Compound	Symmetry	System	Method	Result	experimental value
orthorhombic BaAc4NiS4	Pmmn, No. 59	-	r2SCAN meta-GGA	D_calc 7.11 g cm⁻³; energy above the convex hull of competing phases 34 meV/atom; E_coh 5.14 eV per atom; DOS at EF 0.51 per eV per atom	-
tetragonal YUPt6	P4/mmm, No. 123	-	r2SCAN meta-GGA	ε″ (interband, 0.5 eV) 9.4; ε″ (interband, 0.75 eV) 8.7; ε″ (interband, 1 eV) 10; ε″ (interband, 1.25 eV) 13; ε″ (interband, 1.5 eV) 17; ε″ (interband, 2 eV) 22	-
monoclinic PdHf3O8	P2, No. 3	-	r2SCAN meta-GGA	magnetic moment per atom 0.00 Bohr magnetons per atom	-
monoclinic Rh4CoNi5 (100)	C2/m, No. 12	d_slab = 19.1 Å	GGA-PBEsol	vacuum work function 4.78 eV	-
hexagonal TiPtGa	P63/mmc, No. 194	neutral Ga-site vacancy, μ_Ga at the Ga-rich limit	r2SCAN meta-GGA	unrelaxed defect formation energy 2.69 eV; net moment change 1.7 Bohr magnetons	-
rhombohedral ZnCrF6	R-3, No. 148	-	HSE06 hybrid DFT	theoretical energy gap 3.09 eV	-
cubic MgNbCuNi	F-43m, No. 216	-	r2SCAN meta-GGA	resistivity ρ at 300 K 51.1 μΩ-cm	-
tetragonal NbSiSb	P4/nmm, No. 129	-	MACE-MPA-0 (machine-learned potential)	softest optical mode frequency at q = 0 (negative if unstable) 96.13 1/cm	-
triclinic Zn3BeAlAsS4	P1, No. 1	substitutional P impurity at the S site	the study of a defect (r2SCAN, along one configuration coordinate)	room-temperature linewidth of the acceptor emission band 0.32 eV; Huang–Rhys parameter S of the defect center 8.8	-
SrNbO3	Pnma	-	r2SCAN meta-GGA	resistivity ρ at 300 K 11.0 μΩ-cm	SrNbO3 (Pnma): resistivity 38 μΩ cm (film, 295 K, van der Pauw)
tetragonal Sc3Pt2Ga	P4/mmm, No. 123	-	r2SCAN+SOC	D(E) averaged from about 0.2 eV below to about 0.2 eV above EF 0.477 states/eV per atom	-
monoclinic Sc6P5	C2/m, No. 12	-	r2SCAN meta-GGA	unscreened plasma energy of the conduction electrons 2.55 eV; minimum Drude plasma frequency over polarization directions 2.46 eV; lowest volume plasmon energy Ep 17.10 eV; αs (opaque sample) 60 %; T_lum (film thickness 10 nm) 30 %; width of the photon-energy range with hyperbolic dispersion 0.00 eV	-